First-principles data

| compound | space group | case | theory | calculated band gap E_g [eV] | measured |
|---|---|---|---|---|---|
| YIr2P2 | - | (100) film, about 8 Å thick (on the ordered crystal's own axes), with Rh for the outermost Ir | r²SCAN | 0.00 | - |
| AuPd2Te6 | P-31m | P-31m ordering, 67% unlike pairs | HSE06 | 0.00 | - |
| GaIO6Pb | P312 | - | B3LYP | 3.43 | - |
| Cr2Mo3Nb3 | Immm | cell parameters taken from Nb3W2Mo3 | HSE06 | 0.00 | - |
| Au2HfK2Te4 | C222 | - | HSE06 | 1.28 | - |
| ordered In0.75Ga0.25P | Pmn21 | - | HSE06 | 1.67 | In0.75Ga0.25P (P63mc): band gap 1.6 eV (nanostructure, 10 K, photoluminescence assigned to band-to-band emission) |
| AgAuInY | F-43m | - | LDA | 0.00 | - |
| CuRhRuTa | Pmmm | - | AM05 | 0.00 | - |